{"compound": "I-4 ZnAl2Se4(100) on I41/a BaMoO4(001)", "method": "r²SCAN+rVV10", "work of separation [J/m²]": 0.206, "shortest distance across [Å]": 3.16, "interface dipole [eV]": -0.397}
{"compound": "gallium chromium fluoride (GaCrF5)", "space_group": "C2/c, no. 15", "method": "r²SCAN + SOC", "magnetic anisotropy constant [MJ/m³]": 0.35, "magnetic anisotropy energy [meV per magnetic atom]": 0.20}
{"compound": "Cs2Zr7CCl18", "space_group": "R-3", "method": "r²SCAN+rVV10", "hole mass (in the ab plane) [m_e]": 27, "hole mass (along c) [m_e]": 9.4}
{"compound": "wurtzite GaN", "space_group": "P63mc, no. 186", "method": "revPBE+D3", "formation energy [eV/atom]": -0.52, "measured": "formation enthalpy -160 kJ/mol"}
{"compound": "K(IF5)2(HF2)", "space_group": "I4/mcm, no. 140", "method": "r2SCAN", "electrons per atom (filled shells, F 2p)": 5.5, "band centre from the valence band top (filled shells, F 2p) [eV]": -2.71}
{"compound": "cesium plutonium chloride (Cs4PuCl7)", "space_group": "C2/m, no. 12", "method": "r²SCAN+rVV10 shifted to the HSE06 gap", "refractive index at long wavelengths": 1.56, "electronic permittivity": 2.44, "refractive index at 589 nm": 1.58, "birefringence at long wavelengths": 0.013, "birefringence at 589 nm": 0.014, "Abbe number": 55}
{"compound": "KTlB2Cl8", "space_group": "R-3", "method": "r²SCAN+rVV10", "electron mass (in the ab plane) [m_e]": 2.3, "electron mass (along c) [m_e]": 15}
{"compound": "monoclinic AlNbO4", "system": "hole-type charge carriers", "method": "HSE06 + SOC", "remark": "The holes are so heavy that they may hop rather than move in bands, which the calculation assumes", "Seebeck coefficient at 300 K (doping 1e+18 per cm³) [μV/K]": 767, "Seebeck coefficient at 300 K (doping 1e+19 per cm³) [μV/K]": 569, "Seebeck coefficient at 300 K (doping 1e+20 per cm³) [μV/K]": 372, "Seebeck coefficient at 300 K (doping 1e+21 per cm³) [μV/K]": 186}
{"compound": "InGaAlAs3", "space_group": "P3m1", "system": "-3% uniaxial strain along [0001]", "method": "GFN1-xTB (tight binding)", "volume [Å³/atom]": 23.6}
{"compound": "Ta5VAu2", "space_group": "P-4m2", "method": "r2SCAN", "formation energy [eV/atom]": -0.07}
{"compound": "copper rhodium telluride (Cu2RhTe4)", "space_group": "Imma, no. 74", "method": "HSE06", "calculated band gap [eV]": 0.00}
{"compound": "intermetallic La3Ni2PtZn3", "space_group": "P-62m, no. 189", "method": "r2SCAN", "electrons per atom (filled shells, La 5d)": 2.6, "band centre from the Fermi level (filled shells, La 5d) [eV]": -2.21, "electrons per atom (filled shells, La 4f)": 0.2, "band centre from the Fermi level (filled shells, La 4f) [eV]": -1.53, "electrons per atom (filled shells, Ni 3d)": 8.9, "band centre from the Fermi level (filled shells, Ni 3d) [eV]": -1.79}
{"compound": "intermetallic TiNb", "space_group": "Imma, no. 74", "method": "HSE06", "calculated band gap [eV]": 0.00}
{"compound": "amorphous Te0.4Si0.36As0.24", "method": "r²SCAN+rVV10", "remark": "a learned potential made the glass", "mean Born charge (As) [e]": -0.39, "mean Born charge (Si) [e]": 1.39, "mean Born charge (Te) [e]": -1.00}
{"compound": "CuCr2O4", "space_group": "Fd-3m", "method": "MS-B86bl", "density of states within about 0.4 eV of the Fermi level [states/eV per atom]": 0.479, "spin polarisation near the Fermi level [%]": 99.47, "largest spin moment on one atom [μB]": 2.730, "measured": "CuCr2O4 (Fddd): ordered moment 2.61 μB (for Cr, 2 K, neutron powder diffraction)"}
{"compound": "intermetallic YNi2RhGa4", "space_group": "R-3m, no. 166", "method": "r2SCAN", "volume [Å³/atom]": 15.7}
{"compound": "cesium tin lead antimonide (Cs4Sn3PbSb4)", "space_group": "P3m1, no. 156", "system": "under biaxial strain of -2.4% in the (10-10) plane", "method": "HSE06", "calculated band gap [eV]": 0.50}
{"compound": "Ca5Sb2As2", "space_group": "Cmce", "method": "r²SCAN+rVV10", "elastic constant (C11) [GPa]": 88.3, "elastic constant (C12) [GPa]": 22.1, "elastic constant (C13) [GPa]": 24.2, "elastic constant (C22) [GPa]": 97.8, "elastic constant (C23) [GPa]": 30.6, "elastic constant (C33) [GPa]": 92.3}
{"compound": "protactinium tantalum oxide (PaTaO5)", "space_group": "C2/c, no. 15", "method": "r²SCAN+rVV10", "formation energy [eV/atom]": -3.51}
{"compound": "CaO2", "space_group": "C2/c", "system": "holes", "method": "HSE06 + SOC", "highest power factor over relaxation time (300 K) [×10¹⁰ W/(m K² s)]": 5.9, "highest power factor over relaxation time (600 K) [×10¹⁰ W/(m K² s)]": 17, "highest power factor over relaxation time (900 K) [×10¹⁰ W/(m K² s)]": 32}
{"compound": "In3Ga2P2Sb3", "space_group": "R3m, no. 160", "system": "-0.5% axial strain in the [0001] direction", "method": "r2SCAN", "calculated band gap [eV]": 0.00}
{"compound": "ferroelectric RbH2AsO4", "method": "r2SCAN", "volume [Å³/atom]": 14.3}
{"compound": "strontium tin sulfide (Sr2SnS4)", "space_group": "Ama2, no. 40", "system": "point defect V_S, 4b site (0.25, 0.07, 0.81)", "method": "DD-RSH-CAM", "transition level above valence band (+2/0) [eV]": 1.76, "transition level below conduction band (+2/0) [eV]": 2.56}
{"compound": "MnAs2O4", "space_group": "P42/mbc, no. 135", "method": "r²SCAN+U", "nearest neighbours (As–O) [Å]": 1.73, "nearest neighbours (Mn–O) [Å]": 2.11}
{"compound": "lithium nickel palladium hydride (Li2NiPdH6)", "space_group": "Fm-3m, no. 225", "method": "r2SCAN", "field gradient Vzz (Li) [×10²¹ V/m²]": 0.00, "field gradient Vzz (Ni) [×10²¹ V/m²]": 0.00, "field gradient Vzz (Pd) [×10²¹ V/m²]": 0.00, "field gradient Vzz (H) [×10²¹ V/m²]": 1.20, "field gradient's asymmetry (H)": 0.00, "quadrupole coupling size (H) [MHz]": 0.083}
{"compound": "intermetallic Y3MgAu4", "space_group": "R-3m, no. 166", "method": "r2SCAN", "bulk modulus [GPa]": 87}
{"compound": "Ti2Br4ICl", "space_group": "Pm, no. 6", "method": "LDA", "remark": "doubtful: it includes the strain energy of another functional's geometry", "formation energy [eV/atom]": -1.56}
{"compound": "mercury cadmium zinc telluride (HgCdZn2Te4)", "space_group": "P-4m2, no. 115", "method": "r2SCAN", "calculated band gap [eV]": 0.88}
{"compound": "LuH2Br", "space_group": "R-3m", "method": "optB88-vdW", "mean electron effective mass [m_e]": 0.62}
{"compound": "CrBAsO", "space_group": "Pmc21, no. 26", "method": "r2SCAN", "net magnetic moment [μB/atom]": 0.00}
{"compound": "magnesium sulfide (MgS2)", "space_group": "Pa-3, no. 205", "method": "r2SCAN", "bulk over shear modulus": 1.58, "longitudinal sound speed [km/s]": 6.89, "transverse sound speed [km/s]": 4.04, "mean sound speed [km/s]": 4.48, "Debye temperature [K]": 500, "minimum lattice thermal conductivity [W/(m K)]": 1.2}
{"compound": "erbium manganese oxide (ErMn7O12)", "space_group": "Im-3, no. 204", "method": "r²SCAN+U", "density [g/cm³]": 6.05, "energy above competing phases [meV/atom]": 59, "states at Fermi level [per eV per atom]": 0.15}